DFT results

Calculations on AgSTeY (R-3m, #166) with r2SCAN+rVV10 yield a stiffness coefficient c11 of 88.4 GPa, a stiffness coefficient c12 of 59.9 GPa, a stiffness coefficient c13 of 47.8 GPa, a stiffness coefficient c33 of 101 GPa, a stiffness coefficient c44 of 26.6 GPa and a stiffness coefficient c14 of -2.5 GPa. With r2SCAN, we obtain for Ag4Al8Ca (I4/mmm, #139) a mean imaginary part of the interband dielectric function from 800 to 2500 nm of 51. With r2SCAN with HSE06 band edges, we obtain for Os on BP(001) (remark: this method failed a lab check: a barrier's change between two contacts on one III–V crystal; this method failed a lab check: a barrier's change between two nitrides or other such compounds on Si or Ge) an Ec − EF at the interface of 1.13 eV and an EF − Ev at the interface of 0.821 eV. Calculations on a vacant O site complexed with a substitutional Y impurity at the Zr site in zircon (O4SiZr) with HSE06 yield a pairing energy for Y_Zr⁻ + Va_O²⁺ → (Y_Zr-Va_O)⁺ (energy cost of separating the pair) of 0.86 eV and a pairing energy for Y_Zr⁻ + Va_O⁰ → (Y_Zr-Va_O)⁻ (energy cost of separating the pair) of 0.26 eV. With HSE06, we obtain for CrPS3Te (C2/m, #12) a computed energy gap of 1.6 eV. Calculations on IO8P2Rb (C2/m, #12) with r2SCAN yield a mean Bader effective charge QB of Rb of 0.92 e, a mean Bader effective charge QB of P of 3.84 e, a mean Bader effective charge QB of I of 2.82 e and a mean Bader effective charge QB of O of -1.43 e. With r2SCAN, we obtain for CaAmO(BO3) (Pnma) a minimum B–O interatomic distance of 1.38 angstrom, a minimum Ca–O interatomic distance of 2.22 angstrom and a minimum Am–O interatomic distance of 2.27 angstrom. With HSE06+D3(BJ), we obtain for cinnabar (HgS) (P3_221, #154) (remark: doubtful: it includes the strain energy of another functional's geometry) a heat of formation of -0.3 eV/atom. Measurements on it find a formation enthalpy of -58.2 kJ/mol (298 K, red form). Calculations on BiO5Rh2 (Pnma, #62) with r2SCAN yield a mean Bader effective charge QB of Bi of 2.05 e, a mean Bader effective charge QB of Rh of 1.49 e and a mean Bader effective charge QB of O of -1.00 e. With r2SCAN+U, we obtain for Sr4ScV3O12 (I4/mmm) a B/G of 1.62, a longitudinal acoustic velocity of 7.88 km s⁻¹, a transverse acoustic velocity of 4.59 km s⁻¹, an average sound velocity of 5.09 km s⁻¹, a Debye characteristic temperature of 664 K and a minimum lattice contribution to the thermal conductivity of 1.8 W/m·K. With r2SCAN, we obtain for Ag7Ca3Pd2 (R-3m, #166) a partial DOS of Ca 3d states at EF per eV and Ca atom of 0.41, a partial DOS of Pd 4d states at EF per eV and Pd atom of 0.19 and a partial DOS of Ag 4d states at EF per eV and Ag atom of 0.063. With r2SCAN, we obtain for BPdPt2 (Pnma, #62) a computed energy gap of 0.0 eV. Calculations on rhombohedral Bi2Te3 with SCAN+rVV10 yield a computed energy gap of 0.3 eV. When it is measured, the band gap is 0.13 eV (rhombohedral tetradymite, earlier experiments). With r2SCAN, we obtain for CoMn5 (Cmmm, #65) a density of 6.80 g/cc, a ΔE vs. competing phases of 52 meV/atom, a cohesive energy of 3.54 eV/atom and a density of states at the Fermi level of 0.66 per eV per atom. With HSE06, we obtain for Li3Sb (Pm-3n) a computed smallest valence-to-conduction band gap at the same k-point of 0.915 eV. Experimentally, Li3Sb (Fm-3m) has a smallest direct gap of 3.1 eV (film, optical). Calculations on HfMg6Y (Cmmm, #65) with r2SCAN yield a D(EF) of 0.43 per eV per atom.